DFT results

ZnGeAsSb in Cc / r2SCAN meta-GGA / V/N 25.4 Å3/atom
Au1 Tm1 in Cmcm / r2SCAN meta-GGA / V/N 22.5 Å3/atom [observed: Au1 Tm1 (Pm-3m): volume = 21.73 Å³/atom (diffraction)]
Au5 In1 in R32 / r2SCAN meta-GGA / V/N 18.1 Å3/atom
Cs3 Dy2 Sc1 Te6 in C2/m / r2SCAN+rVV10 / V/N 37.6 Å3/atom
Sr2MnO3 in C2/c, +1% biaxial strain in the (001) plane / PET-OMat-S (machine-learned potential) (remark: not the ground state) / V/N 16.7 Å3/atom
B4 Nd1 Os4 in P4₂/n / r2SCAN meta-GGA / V/N 12.8 Å3/atom [observed: volume = 12.71 Å³/atom (diffraction)]
Au1 Pd3 in Cmmm, P = 3 GPa / EAM (force field) / V/N 15.0 Å3/atom
Cd1 Mg2 Se3 in Cc / r2SCAN+rVV10 / V/N 26.8 Å3/atom
Ba₂.₂₅Sr₀.₇₅GeO in Pnma, random solid solution / r2SCAN+rVV10 / V/N 29.2 Å3/atom
Hf2 Ru3 Sc1 in P3̄m1 / r2SCAN meta-GGA / V/N 16.6 Å3/atom
B2 Ru2 Y1 in Fddd / r2SCAN meta-GGA / V/N 14.3 Å3/atom
Ag1 Ba1 Ce1 S2 Se1 in Cmcm / r2SCAN+rVV10 / V/N 26.8 Å3/atom
Ni1 Sn1 in Pmmn / HSE06 hybrid DFT / V/N 16.4 Å3/atom [observed: Ni1 Sn1 (P63/mmc): volume = 18.18 Å³/atom (diffraction)]
Ge6 Rh4 Y1 in I4̄2m / r2SCAN meta-GGA / V/N 17.5 Å3/atom
Ti4AgAl3 in Pmmm / DFT (PBEsol) / V/N 15.9 Å3/atom
CaCuGe2 in Cmcm / r2SCAN meta-GGA / V/N 19.1 Å3/atom